Computed values

Task: estimate the HSE06+D3 result for B1 YbAs.
Answer: spin moment of Yb 0.97 μB
When it is measured, the ordered moment is 0.85 μB (rock salt, for Yb, earlier experiment).